Simulation summary

1. MgGeN2 [Cm, monoclinic], at 300 K: r2SCAN meta-GGA force from third-order IFCs as % of that from second-order IFCs at classical thermal displacements 14, 100 × τ_4ph⁻¹/τ_total⁻¹ for heat-carrying modes 2, percentage of κ_lat carried by phonon coherences 0.00
2. Mo2WSe6 [P3m1, trigonal]: r²SCAN+SOC (remark: The undoped crystal's own electrons and holes change the coefficient by 10 μV/K or more up to 10¹⁸ per cm³ at 900 K, and the second set's often at heavier doping and lower temperature too. Those values hang on the gap, and on giving electrons and holes the same relaxation time. r2SCAN usually makes a gap too narrow. HSE06 gives these bands a gap of 1.30 eV) Seebeck coefficient along a at zero doping and T = 600 K 39 μV K⁻¹, Seebeck coefficient along a at zero doping and T = 900 K 23 μV K⁻¹
3. Al2Mn5B2 [Cmce, orthorhombic]: r2SCAN meta-GGA atomic volume 11.4 Å^3/atom
4. MgFeSiO4 [Pnma]: HSE06 hybrid DFT computed VBM–CBM gap 3.55 eV
5. ZnLiH3 [P2_1/m, monoclinic]: HSE06 hybrid DFT computed VBM–CBM gap 4.54 eV
6. CoRuTa [P6_3/mmc, hexagonal]: MS2 near-Fermi-level density of states (DOS, window half-width ≈ 0.2 eV) 0.593 states/eV per atom
7. TiNbPt2 [Cmmm]: r2SCAN meta-GGA C11 394 GPa, C12 157 GPa, C13 92.1 GPa, C22 406 GPa, C23 162 GPa, C33 427 GPa
8. La4SiPS2 [P2/m, monoclinic]: r²SCAN+rVV10 atomic volume 27.3 Å^3/atom
9. ZnPtSr [P6_3/mmc, hexagonal]: r2SCAN meta-GGA DOS(E_F) (with SOC) 0.38 per eV per atom
10. Rb2BiMoO4(PO4) [Ibca], at 300 K: r2SCAN meta-GGA phonon frequency below which 50% of the heat is carried for a grain size of 100 nm 73 cm-1
11. Sc6Si2BiSe3 [C2/m, monoclinic]: r2SCAN meta-GGA ⟨ε_2^inter⟩ (800–2500 nm) 10
12. amorphous Si0.256B0.744:H (22 at.% H, density 1.544 g/cm³): r²SCAN+rVV10 (remark: a learned potential made the glass) average coordination number 5.429, average bond length 1.900 angstrom, formation energy E_f 0.171 eV per atom, hydrostatic pressure -1.595 GPa
13. BaSe3 [P-421m], +2.4% uniaxial strain along [100]: HSE06 hybrid DFT computed direct band gap 1.892 eV [measured: unstrained BaSe3 (P-421m): smallest direct gap 1.7 eV (powder, optical absorption edge)]
14. scheelite-type HfGeO4: G0W0@r²SCAN computed direct–fundamental quasiparticle gap difference (G₀W₀, electron–hole interaction neglected) 0.12 eV
15. Ta3LaSr2O11 [Immm, orthorhombic], free holes: r²SCAN+SOC Seebeck coefficient α for a doping density of 1e+18/cm³ at 900 K 789 μV K⁻¹, Seebeck coefficient α for a doping density of 1e+19/cm³ at 900 K 591 μV K⁻¹, Seebeck coefficient α for a doping density of 1e+20/cm³ at 900 K 393 μV K⁻¹, Seebeck coefficient α for a doping density of 1e+21/cm³ at 900 K 205 μV K⁻¹
16. KTiBr3 [P1]: r²SCAN+U+rVV10 shifted to the HSE06 gap computed absorption onset relative to the band gap 1.09 eV, absorption threshold for vertical transitions at α = 10 μm⁻¹ 4.32 eV, α at 589 nm (direct transitions only) 0.00 per μm, ideal solar cell efficiency for a 0.5 μm thick absorber with direct absorption only 1.8 %